DFT results

Formula  Symmetry  Case  Theory  Remark  Result  measured
Ba<sub>2</sub>BiSe<sub>4</sub>  Pbam  -  r2SCAN+rVV10  -  magnitude of e²qQ/h at the Bi site 226 MHz; highest NQR transition frequency for Bi 37.7 MHz  -
InGa<sub>4</sub>AlN<sub>6</sub>  P3  -1.5% uniaxial strain along [0001], other dimensions held  PET-OMAD-S (machine-learned potential)  -  elastic strain energy 2.800 meV/atom; σ (uniaxial, tension positive) -5.113 GPa  -
ScPdAg2  Pmmn  -  r2SCAN  -  R(450 nm) 47 %; R(550 nm) 44 %; R(633 nm) 45 %; R(650 nm) 44 %  -
ordered Cs<sub>0.5</sub>K<sub>0.5</sub>CaBi  P4mm  -  r2SCAN+rVV10 shifted to the HSE06 gap  -  RI (long-wavelength limit) 2.62; ε<sub>∞</sub> 6.88; refractive index at 589 nm 3.32; zero-frequency electronic birefringence Δn(0) 0.024; birefringence Δn at 589 nm 0.172; photon energy at which the direct absorption coefficient reaches 1 μm⁻¹ 1.73 eV  -
CaCoAuP  P4/nmm  -  r2SCAN  -  NN Co–P separation 2.21 Å; NN Au–Au separation 2.70 Å; NN Ca–P separation 3.02 Å  -
In<sub>6</sub>PSb<sub>5</sub>  Pmmm  -  r2SCAN  -  N(E) within ~0.4 eV of E<sub>F</sub> 0.495 states/eV per atom  -
ScZr<sub>5</sub>  Amm2  -  r2SCAN  -  bare intraband plasma frequency ħω_p 3.00 eV; lowest unscreened intraband plasma energy over electric-field directions 2.70 eV; lowest plasmon excitation energy 7.37 eV; quasi-static Q<sub>LSPR</sub> (−ε<sub>1</sub>/ε<sub>2</sub>) at 633 nm 0.09; solar absorptance α<sub>s</sub> (opaque) 38 %; daylight transmission at 10 nm thickness 16 %  -
AuAlTe<sub>2</sub>  Ibam  Te-site F  r2SCAN+rVV10 with HSE06 band edges  -  (+1/-1) level relative to the valence band maximum 0.80 eV; (+1/-1) level's depth below the conduction band minimum 0.60 eV  -
monoclinic Ga<sub>2</sub>Se<sub>3</sub>  -  Se-on-Ga antisite, site 4a at 0.03 0.25 0.5  DD-RSH-CAM  further charges may be stable  (-1/-2) level relative to the valence band maximum 2.14 eV; (-1/-2) level's depth below the conduction band minimum 0.38 eV; (-2/-3) level relative to the valence band maximum 2.29 eV; (-2/-3) level's depth below the conduction band minimum 0.23 eV  -
InGeNbO6  P42nm  -  r2SCAN  signs depend on the cell's orientation  piezoelectric strain tensor component d<sub>15</sub> 6.8 pC/N; piezoelectric strain tensor component d<sub>31</sub> 1.0 pC/N; piezoelectric strain tensor component d<sub>33</sub> 0.4 pC/N  -
CsTe<sub>2</sub>O<sub>6</sub>  Fd-3m  -  r2SCAN  -  dip position in the reflection spectrum 530 nm; reflectance at the dip 1 %  -
NaAcS<sub>2</sub>  I4<sub>1</sub>/amd  -  r2SCAN+rVV10  -  modulus of elasticity in shear 25 GPa; tensile modulus 64 GPa  -
amorphous Si52B48 oxynitride with 10% N  -  -  r2SCAN  a learned potential made the glass  total dielectric constant (electronic + ionic) 3.755  -
ScZr<sub>4</sub>Pd<sub>5</sub>  P4/mmm  -  r2SCAN  -  average volume per atom 18 Å^3/atom  -
ZrTiNSe  R3m  -  PET-OMat-S (machine-learned potential)  -  lowest zone-center optical phonon frequency (negative if imaginary) 163.1 cm^-1  -
non-crystalline YSiAlON (14.5 at.% Y, 12.9 at.% Si, 11.8 at.% Al, 51.7 at.% O and 9.1 at.% N)  -  -  r2SCAN+rVV10  a learned potential made the glass  specific heat capacity in the harmonic approximation at 100 K 0.210 J/g·K; specific heat capacity in the harmonic approximation at 150 K 0.332 J/g·K; specific heat capacity in the harmonic approximation at 200 K 0.431 J/g·K; specific heat capacity in the harmonic approximation at 250 K 0.510 J/g·K; specific heat capacity in the harmonic approximation at 300 K 0.573 J/g·K; specific heat capacity in the harmonic approximation at 400 K 0.661 J/g·K  -
Bi<sub>2</sub>FeSbO<sub>8</sub>  Cmmm  -  r2SCAN+U  has imaginary modes  wavenumber of the most imaginary phonon mode -236 cm^-1  -
AgV<sub>3</sub>O<sub>8</sub>  P2<sub>1</sub>/m  -  r2SCAN  has imaginary modes; without LO-TO splitting  highest-frequency Γ mode without LO–TO splitting 1012 cm^-1  -
AgIn  P2<sub>1</sub>/m  -  r2SCAN  -  density of states at the Fermi energy 0.27 per eV per atom  -
CaMgPdGa2  Imm2  -  r2SCAN  -  calculated bandgap energy 0.0 eV  -
HfTeS  P2/m  temperature: 600  a constant relaxation time in r2SCAN with spin-orbit coupling  -  S (undoped, T = 600 K) -11 μV K⁻¹  -
Ca<sub>2</sub>Ru<sub>3</sub>RhSi<sub>4</sub>  P-4m2  -  r2SCAN  -  interband imaginary permittivity ε″ at 0.5 eV 33; interband imaginary permittivity ε″ at 0.75 eV 25; interband imaginary permittivity ε″ at 1 eV 25; interband imaginary permittivity ε″ at 1.25 eV 26; interband imaginary permittivity ε″ at 1.5 eV 20; interband imaginary permittivity ε″ at 2 eV 15  -
Y3IrAl3GeSi  P-6  -  r2SCAN  -  R(450 nm) 51 %; R(550 nm) 49 %; R(633 nm) 49 %; R(650 nm) 49 %  -
V<sub>4</sub>SiC<sub>2</sub>  Cmcm  -  r2SCAN  -  mean interband contribution to Im ε between 800 and 2500 nm 45.3; volume-normalized absorption cross-section of a small spherical particle in water, averaged over λ = 700–1350 nm 4.2 μm² per μm³; volume-normalized absorption cross-section of a small spherical particle in water, averaged over λ = 400–700 nm 13.9 μm² per μm³  -
Ca<sub>3</sub>Si<sub>4</sub>  Immm  -  r2SCAN  -  modulus of elasticity in shear 42 GPa; tensile modulus 102 GPa  -
cubic Pt(111)/rhombohedral AgInO<sub>2</sub>(01-12)  -  -  r2SCAN+rVV10  -  d<sub>min</sub> (film–substrate) 2.07 Å; interface dipole 0.904 eV  -
Cu<sub>2</sub>ZnSnS<sub>4</sub>  Ama2  -  PBEsol  -  E<sub>f</sub> -0.4 eV atom⁻¹  Cu2ZnSnS4 (I-4): formation enthalpy -467.6 kJ/mol
Y3AgGeS7  P63  -  r2SCAN  -  NN Ge–S separation 2.19 Å; NN Ag–S separation 2.43 Å; NN Y–S separation 2.77 Å  -
C11b Cr2Al  I4/mmm  -  PBEsol  -  E<sub>f</sub> -0.1 eV atom⁻¹  formation enthalpy -32.7 kJ/mol, or -0.113 eV/atom (C11)
HfZrTiNi<sub>4</sub>As<sub>4</sub>  Pm  -  r2SCAN  -  density of states at the Fermi energy 0.20 per eV per atom  -
Al2SbP  I-42d  holes  r2SCAN+SOC  -  S (300 K, doping 1e+18 cm⁻³) 461 μV K⁻¹; S (300 K, doping 1e+19 cm⁻³) 277 μV K⁻¹; S (300 K, doping 1e+20 cm⁻³) 145 μV K⁻¹; S (300 K, doping 1e+21 cm⁻³) 57 μV K⁻¹  -
C<sub>8</sub>H<sub>7</sub>N<sub>9</sub>O<sub>8</sub>  P-1  -  HSE06  -  calculated bandgap energy 4.0 eV  -